## hexagonal close-packed elemental silver, under biaxial strain of -0.5% in the (0001) plane
EAM (force field) results
frequency of the lowest Γ-point optical mode (negative values denote imaginary frequencies): 77.44 cm^-1

## SnSi₃O₈ (Immm), under biaxial strain of -3% in the (010) plane
PBEsol results
frequency of the lowest Γ-point optical mode (negative values denote imaginary frequencies): 150.9 cm^-1
orientationally averaged electronic relative permittivity εr,∞: 3.611
long-wavelength index of refraction (isotropic average): 1.900

## PtCuAl3 (P3m1)
EAM (force field) results
remark: doubtful: it relaxed to a cell whose proportions differ from the given one's by over 8%
frequency of the lowest Γ-point optical mode (negative values denote imaginary frequencies): 64.31 cm^-1

## sphalerite (zinc(II) sulfide), -3% axial strain in the [001] direction
PBEsol results
frequency of the lowest Γ-point optical mode (negative values denote imaginary frequencies): 279.3 cm^-1
lattice thermal conductivity at room temperature, averaged over x, y and z: 41.11 W/(m·K)
in-plane (⊥ c) lattice thermal conductivity at room temperature: 41.94 W/(m·K)
c-axis phonon thermal conductivity κph at room temperature: 39.44 W/(m·K)
isotopically pure lattice thermal conductivity κ_pure at room temperature, averaged over x, y and z: 47.84 W/(m·K)
experiment: unstrained ZnS (F-43m): thermal conductivity 27 W/(m K) (m-ZnS grade); unstrained ZnS (cubic, F-43m): thermal conductivity 0.27 W/(cm K) (300 K); unstrained ZnS (sphalerite, F-43m): thermal conductivity 26.6 W/(m K) (single crystal, 273 K)

## Zn₂STe (P3m1), pressure: 2 GPa
PBEsol results
frequency of the lowest Γ-point optical mode (negative values denote imaginary frequencies): 47.13 cm^-1
lattice thermal conductivity at room temperature, averaged over x, y and z: 10.00 W/(m·K)
in-plane (⊥ c) lattice thermal conductivity at room temperature: 11.05 W/(m·K)
isotopically pure lattice thermal conductivity κ_pure at room temperature, averaged over x, y and z: 10.42 W/(m·K)

## NaNGeO (R3m)
WC results
frequency of the lowest Γ-point optical mode (negative values denote imaginary frequencies): 47.87 cm^-1

## diamond (carbon), +1.6% axial strain in the [001] direction
MEAM (force field) results
frequency of the lowest Γ-point optical mode (negative values denote imaginary frequencies): 701.9 cm^-1

## D022 titanium trialuminide, +0.8% axial strain in the [001] direction
EAM (force field) results
remark: doubtful: it relaxed to a cell whose proportions differ from the given one's by over 8%
frequency of the lowest Γ-point optical mode (negative values denote imaginary frequencies): 220.8 cm^-1

## copper scandium oxide (R3̄m)
PBEsol results
frequency of the lowest Γ-point optical mode (negative values denote imaginary frequencies): -118.2 cm^-1

## MgLi (P6̄m2), using the LiPt cell parameters
PBEsol results
frequency of the lowest Γ-point optical mode (negative values denote imaginary frequencies): 212.3 cm^-1

## PdPtSi₂ (P2₁/m), under biaxial strain of -3% in the (010) plane, other dimensions fixed
PBEsol results
frequency of the lowest Γ-point optical mode (negative values denote imaginary frequencies): 76.45 cm^-1

## SbAlP₂ (P3m1)
PET-OMAD-S (machine-learned potential) results
frequency of the lowest Γ-point optical mode (negative values denote imaginary frequencies): 42.82 cm^-1

## rock salt hafnium mononitride, +3% axial strain along [001] at fixed cross-section
r2SCAN results
frequency of the lowest Γ-point optical mode (negative values denote imaginary frequencies): 409.9 cm^-1

## Nb₄Si₂CN (P3̄m1)
r2SCAN results
frequency of the lowest Γ-point optical mode (negative values denote imaginary frequencies): 115.0 cm^-1

## NbTiN₂ (P3̄m1)
PET-MAD-S 1.6 (machine-learned potential) results
frequency of the lowest Γ-point optical mode (negative values denote imaginary frequencies): 139.7 cm^-1

## RhCu (P3̄m1), using the RuRh cell parameters
PBEsol results
frequency of the lowest Γ-point optical mode (negative values denote imaginary frequencies): 75.69 cm^-1
phonon-limited in-plane resistivity ρab at room temperature: 12.41 μΩ·cm
300 K lattice-scattering resistivity along c: 14.34 μΩ·cm
λe-ph: 0.319
electronic mean free path ℓ at room temperature: 6.066 nm

## SnAl₂ZnO₆ (P3̄m1), under biaxial strain of +2% in the (0001) plane
SevenNet-l3i5+D3(BJ) (machine-learned potential) results
frequency of the lowest Γ-point optical mode (negative values denote imaginary frequencies): 70.71 cm^-1

## marcasite-type ruthenium diarsenide
PET-MAD-S 1.6 (machine-learned potential) results
frequency of the lowest Γ-point optical mode (negative values denote imaginary frequencies): 130.3 cm^-1
lattice thermal conductivity at room temperature, averaged over x, y and z: 32.87 W/(m·K)
isotopically pure lattice thermal conductivity κ_pure at room temperature, averaged over x, y and z: 35.96 W/(m·K)
experiment: thermal conductivity 16 W/(m K) (polycrystal, 295 K, laser flash)

## ZrHfC (R3m)
PBEsol results
frequency of the lowest Γ-point optical mode (negative values denote imaginary frequencies): 166.6 cm^-1
phonon-limited in-plane resistivity ρab at room temperature: 19.15 μΩ·cm
300 K lattice-scattering resistivity along c: 32.73 μΩ·cm
λe-ph: 0.312
electronic mean free path ℓ at room temperature: 7.254 nm

## WTiC (P3m1)
MACE-MPA-0 (machine-learned potential) results
frequency of the lowest Γ-point optical mode (negative values denote imaginary frequencies): 159.9 cm^-1

## α-elemental tin, -1% axial strain in the [111] direction
GFN1-xTB (tight binding) results
frequency of the lowest Γ-point optical mode (negative values denote imaginary frequencies): 215.0 cm^-1

## GaYN₂ (P4̄m2)
PET-OMat-S+D3(BJ) (machine-learned potential) results
frequency of the lowest Γ-point optical mode (negative values denote imaginary frequencies): 162.7 cm^-1
lattice thermal conductivity at room temperature, averaged over x, y and z: 23.76 W/(m·K)
in-plane (⊥ c) lattice thermal conductivity at room temperature: 28.76 W/(m·K)
c-axis phonon thermal conductivity κph at room temperature: 13.75 W/(m·K)
isotopically pure lattice thermal conductivity κ_pure at room temperature, averaged over x, y and z: 24.01 W/(m·K)

## Nb₂TaVN₄ (R3̄m)
MACE-MPA-0 (machine-learned potential) results
frequency of the lowest Γ-point optical mode (negative values denote imaginary frequencies): -51.35 cm^-1

## ScAuTe₂ (R3m)
PBE results
frequency of the lowest Γ-point optical mode (negative values denote imaginary frequencies): 17.86 cm^-1

## A15 SnV₃
r2SCAN results
frequency of the lowest Γ-point optical mode (negative values denote imaginary frequencies): 93.85 cm^-1

## Ta₂ScYO₈ (P2)
SevenNet-l3i5+D3(BJ) (machine-learned potential) results
frequency of the lowest Γ-point optical mode (negative values denote imaginary frequencies): 95.92 cm^-1

## AlGa₂Sb₃ (I4̄m2)
PBEsol results
frequency of the lowest Γ-point optical mode (negative values denote imaginary frequencies): 48.31 cm^-1
lattice thermal conductivity at room temperature, averaged over x, y and z: 28.02 W/(m·K)
in-plane (⊥ c) lattice thermal conductivity at room temperature: 31.02 W/(m·K)
isotopically pure lattice thermal conductivity κ_pure at room temperature, averaged over x, y and z: 28.67 W/(m·K)

## Al₂AsP (R3̄m)
PBEsol results
frequency of the lowest Γ-point optical mode (negative values denote imaginary frequencies): 138.2 cm^-1

## W₃Nb (Pm3̄m)
PBEsol results
frequency of the lowest Γ-point optical mode (negative values denote imaginary frequencies): 102.7 cm^-1

## Ba₂CsAsCl₂ (P6̄m2), +0.75% axial strain in the [112̄0] direction
PBE results
frequency of the lowest Γ-point optical mode (negative values denote imaginary frequencies): 23.40 cm^-1

## nickel diiodide, free-standing 2D crystal
PET-OMat-S (machine-learned potential) results
frequency of the lowest Γ-point optical mode (negative values denote imaginary frequencies): 67.75 cm^-1

## lithium borocarbide (P6₃/mmc), pressure: 3 GPa
PET-MAD-S 1.6 (machine-learned potential) results
frequency of the lowest Γ-point optical mode (negative values denote imaginary frequencies): 179.8 cm^-1
lattice thermal conductivity at room temperature, averaged over x, y and z: 83.25 W/(m·K)
in-plane (⊥ c) lattice thermal conductivity at room temperature: 115.0 W/(m·K)
c-axis phonon thermal conductivity κph at room temperature: 19.66 W/(m·K)
isotopically pure lattice thermal conductivity κ_pure at room temperature, averaged over x, y and z: 95.75 W/(m·K)